DFT results

formula  symmetry  case  theory  remark  result  expt.
CaAuAl  Pnma, orthorhombic  -  DFT-r2SCAN  -  relative increase in electrical resistivity with temperature at 300 K 0.36 % per K; electrical resistivity at 77 K 3.1 μΩ-cm; lowest 8 nm nanowire resistivity among the three axes at 300 K 31 μΩ-cm; current-weighted carrier mean free path ℓ (300 K) 11 nm; Drude scattering time τ at 300 K 16 fs; κ_el at 300 K from the Wiedemann–Franz relation 38 W/m-K  -
MnSb₂O₆Te  C2/c, monoclinic  -  r2SCAN+U  -  magnetic moment 0.0 μB/atom  -
LaFeTeO₆  P3̄1c, trigonal  -  r2SCAN+U  -  average spin moment m_s per Fe site including the moments it induces 5 μB  -
TlHgRhF₆  P312, trigonal  -  DFT-r2SCAN  -  calculated band gap E_g 2.0 eV  -
Ca₂IrPdAl₄  Amm2, orthorhombic  -  DFT-r2SCAN  metallic, and in good metals electrons carry most of the heat  K/μ 1.50; longitudinal sound velocity 4.79 km s⁻¹; transverse sound velocity 2.85 km s⁻¹; average elastic wave velocity v_m 3.15 km s⁻¹; Debye temperature θ_D 346 K; minimum lattice thermal conductivity κ_min 0.79 W/m-K  -
Nb4TaCN4  P-6m2  -  DFT-PBEsol  -  DOS within ~0.2 eV of E_F 0.298 states/eV per atom; modulus of rigidity (Hill average) 207.8 GPa; isotropic Young's modulus in the Voigt–Reuss–Hill (VRH) scheme 515.5 GPa; elastic tensor component C11 579.4 GPa; elastic tensor component C12 226.2 GPa; elastic tensor component C13 140.7 GPa  -
Ti₃MoIr₂  Cmmm, orthorhombic  biaxially strained by -0.5% in the (001) plane  DFT-r2SCAN  without LO-TO splitting  highest optical phonon frequency at Γ 299 cm^-1  -
NiAl(110) [Pm3̄m] grown on V(110) [Im3̄m]  -  -  r2SCAN+rVV10  -  work of separation (WoS) 4.36 J m-2; shortest distance across the interface 2.33 Å; ΔΦ (NiAl relative to V) -0.0149 eV  -
Sr₂Pt  Pnnm, orthorhombic  -  DFT-r2SCAN  -  formation energy -0.7 eV per atom  -
hafnium germanate (HfGeO₄)  I4₁/a, tetragonal  -  SCAN  -  bulk modulus B_0 245 GPa  bulk modulus 242 GPa (high-pressure angle-dispersive powder X-ray diffraction)
YMgZnGa  F4̄3m, cubic  -  DFT-r2SCAN  -  Ga 4p PDOS per atom integrated over occupied states 2.9; gallium 4p band centre (filled states only, Fermi level at zero) -2.65 eV  -
Na₃NiSc₂O₆  C2/m, monoclinic  -  r2SCAN+U  -  VB1–VB2 splitting in the spin channel of the VBM 0.51 eV  -